Formula & Space group & System & Theory & Remark & Result & experiment \\
\hline
Hf2TeS6 & #12 & - & HSE06 hybrid DFT & - & calculated band gap 1.8 eV & - \\
Ti4GaAlC2 & P-6m2 & - & r2SCAN meta-GGA & - & Fermi-level DOS projected onto Ti 3d orbitals (per eV per Ti atom) 0.52; Fermi-level DOS projected onto Ga 4s orbitals (per eV per Ga atom) 0.025; Fermi-level DOS projected onto Ga 4p orbitals (per eV per Ga atom) 0.12; Fermi-level DOS projected onto Al 3p orbitals (per eV per Al atom) 0.12; Fermi-level DOS projected onto C 2p orbitals (per eV per C atom) 0.023 & - \\
U3Ni3Sn4 (310) surface & #220 & - & r2SCAN meta-GGA & - & surface energy σ 1.3 J/m² & - \\
YRhPdGe2 & #119 & - & r2SCAN meta-GGA & - & bulk modulus B 133 GPa & - \\
La2Ni4SnP3 & #115 & - & r2SCAN meta-GGA & - & enthalpy of formation -0.9 eV atom⁻¹ & - \\
ScSe3 & #63 & - & SOGGA & - & density of states within about 0.2 eV of the Fermi energy 0.199 states/eV per atom & - \\
Y2CoTi2N5 & #12 & - & r2SCAN meta-GGA & - & volumetric mass density 5.32 g/cm3; signed distance to the hull of all other phases (positive above) 262 meV/atom; cohesive energy 5.96 eV atom⁻¹; DOS(EF) 0.12 per eV per atom & - \\
Sc2IrPd3Ge4 & #115 & - & r2SCAN meta-GGA & - & ρλ figure of merit along the worst transport axis 16.0 ×10⁻¹⁶ Ω m² & - \\
IrPdGe2 & Pmc21 & - & r2SCAN meta-GGA & - & ωp 3.67 eV; Fermi velocity vF (rms) 7.24 ×10⁵ m/s; ρ0λ product 27.1 ×10⁻¹⁶ Ω m²; minimum plasma energy ħω_p 2.58 eV; ħω_p (max) 5.02 eV; resistivity–mean free path product along the best axis 14.5 ×10⁻¹⁶ Ω m² & - \\
Sr2SbF & #122 & - & r2SCAN meta-GGA & - & enthalpy of formation -2.1 eV atom⁻¹ & - \\
CaZn (11-20) surface & #166 & film 6.5 angstroms in thickness & HSE06 hybrid DFT & - & work function Φ 3.2 eV & - \\
Pb2OF2 & P42/nmc & - & HSE06 hybrid DFT & - & calculated band gap 4.0 eV & - \\
Eu3Ta2N6 & #139 & - & HSE06 hybrid DFT & - & calculated bandgap Eg for a single spin orientation 0.94 eV & - \\
NiGa2S4 & #5 & - & r2SCAN meta-GGA & - & magnetic moment 0.0 μ_B/atom & - \\
Sc3PtGa2Al3 (10-10) surface & #189 & film 11.5 angstroms in thickness & HSE12 & - & density of states within about 0.2 eV of the Fermi energy 0.385 states/eV per atom & - \\
ErCrO4(OH) & #14 & - & r2SCAN meta-GGA & 4f levels left out & energy above hull (E_hull) 0.0 meV/atom; volumetric mass density 5.36 g/cm3 & - \\
La5PTe4 & #139 & - & r2SCAN+rVV10 & - & absorptive part ε2 of the interband dielectric function averaged from 800 to 2500 nm 8.4 & - \\
K2P3 & #70 & - & r2SCAN+rVV10 & - & elastic tensor component C11 30.4 GPa; elastic tensor component C12 12.7 GPa; elastic tensor component C13 13.1 GPa; elastic tensor component C22 32.1 GPa; elastic tensor component C23 17.0 GPa; elastic tensor component C33 43.3 GPa & - \\
Ba6N3Se & #11 & - & r2SCAN+rVV10 & - & average partial charge on barium by Bader partitioning 1.14 e; average partial charge on nitrogen by Bader partitioning -1.81 e; average partial charge on selenium by Bader partitioning -1.45 e & - \\
YCuW2O8 & #13 & - & r2SCAN meta-GGA & - & static k value 20 & - \\
Au2S & #224 & NSP calculation & r2SCAN+rVV10 & - & cell volume per atom 24 A^3/atom & Au2S (Pn-3m): volume = 21.09 Å³/atom (diffraction) \\
Y(CN2)F & #11 & - & r2SCAN meta-GGA & - & shear modulus G 47.5 GPa; Young's modulus 122 GPa; Poisson coefficient 0.28; volumetric mass density 4.04 g/cm3; incompressibility K 74.4 GPa; AU 1.8 & - \\
NaTl2Ni2F7 & #139 & - & r2SCAN+U & - & valence-band hole effective mass within the ab plane 1.4 mₑ & - \\
KBr (110)/Sc2Te3 (001) interface & - & - & r2SCAN+rVV10 with HSE06 band edges & - & barrier height for holes going from KBr to Sc2Te3 -3.41 eV; barrier height for electrons going from Sc2Te3 to KBr 1.78 eV & - \\
Rb4CdV5O15Cl & P4 & - & r2SCAN meta-GGA & signs depend on the cell's orientation & ionic contribution to the electro-optic coefficient r51 -2.10 pm/V; ionic contribution to the electro-optic coefficient r13 -1.30 pm/V; ionic contribution to the electro-optic coefficient r33 -0.97 pm/V; ionic contribution to the electro-optic coefficient r41 -0.49 pm/V & - \\
ordered ScOBr0.5I0.5 & #99 & - & HSE06+BSE & - & binding energy of the lowest Q = 0 exciton 0.519 eV; photon energy of the first optically allowed exciton resonance 3.285 eV; index of refraction at 589 nm (excitons included) 2.445 & - \\
C15H15F2NO3 & #2 & - & r2SCAN+rVV10 & - & energy above hull (E_hull) 243 meV/atom; cohesive energy 4.93 eV atom⁻¹; volumetric mass density 1.51 g/cm3 & - \\
La4O4Se2S & Amm2 & (010) surface, ending in 2 Se (out of La4O4Se2S) over La4O4Se2 (out of La4O4Se2S) and La4O4Se2S, from the bulk band edges & r2SCAN meta-GGA & - & surface electron affinity 3.8 eV & - \\
Ni7B & Pnma & - & r2SCAN meta-GGA & the magnetic order is undecided & largest atomic magnetic moment 0.80 μ_B; volume magnetization μ0M 0.00 T; absolute spin polarisation at the Fermi level 0.00 %; energy advantage of parallel spin alignment over the best alternative arrangement -4 meV per magnetic atom & - \\
Co2AgAl & P3m1 & +2% uniaxial strain along [1-100], other dimensions held & DFT (PBEsol) & - & density of states within about 0.2 eV of the Fermi energy 0.793 states/eV per atom; ⟨vF⟩ 2.926 10⁵ m/s; spin polarization near the Fermi level -47.65 %; maximum local spin moment 1.848 μ_B; energy difference ΔE with respect to the unstrained lattice 3.456 meV/atom; σ (uniaxial, tension positive) 4.333 GPa & - \\
Rb2AcYTe2S2 & #10 & - & PET-MAD-S 1.6 (machine-learned potential) & - & polycrystalline shear modulus in the Voigt-Reuss-Hill approximation 20.62 GPa; modulus of elasticity (Hill average) 50.59 GPa; highest Γ-point phonon frequency of the simulation cell 223.9 cm^-1; ΔE_mix vs. P2/m Rb2AcYTe4 and P2/m Rb2AcYS4 34.78 meV/atom; ν_VRH 0.226; longitudinal wave velocity of the polycrystalline aggregate 3.520 km/s & - \\
Al2AmCl8 & #13 & - & r2SCAN+rVV10 & - & number of 3p electrons per aluminum atom in filled states 0.8; VBM-referenced center of mass of the occupied Al 3p partial DOS -6.42 eV; number of 6d electrons per americium atom in filled states 0.9; VBM-referenced center of mass of the occupied Am 6d partial DOS -5.72 eV; number of 5f electrons per americium atom in filled states 7.0; VBM-referenced center of mass of the occupied Am 5f partial DOS -0.09 eV & - \\